Computed values

[DFT (PBEsol)] BaSr2Zn (space group I4/mmm): lowest optical phonon at the zone centre (negative if imaginary) = 49.86 cm⁻¹
[r²SCAN+U+rVV10] monoclinic CrN₆H₁₈I₇ (space group C2/m): energy above hull = 18 meV/atom, density = 3.48 g/cm³, formation energy with spin-orbit coupling = -0.470 eV/atom
[DFT (r2SCAN)] TcAlGe (space group I4mm): electrons per atom (filled shells, Ge 4p) = 2.7, band centre from the valence band top (filled shells, Ge 4p) = -4.19 eV
[PET-MAD-S 1.6 (machine-learned potential)] tetragonal ordered Hf₀.₅Zr₀.₅SnS₄ (space group I4̄m2): energy of formation = -0.97 eV/atom
[r²SCAN+rVV10] orthorhombic Cs₃InSb₂ (space group Ibam): energy above hull = 0.0 meV/atom, cohesive energy = 2.37 eV/atom, density = 4.56 g/cm³, formation energy with spin-orbit coupling = -0.613 eV/atom
[r²SCAN0] β-HfB₂O₅: bulk modulus = 254 GPa; vs experimental value: bulk modulus = 223 GPa (single crystal, synchrotron single-crystal X-ray diffraction in a diamond anvil cell)
[hybrid DFT (HSE06)] tetragonal ordered Hf₃Zr₀.₅Ti₀.₅P (space group P4/mmm): density of states within about 0.2 eV of the Fermi level = 0.484 states/eV per atom, spin polarisation near the Fermi level = -5.53 %, largest spin moment on one atom = 1.766 μB
[DFT (r2SCAN)] hexagonal KSi₂O₃N (space group P6₃22): bulk modulus = 80 GPa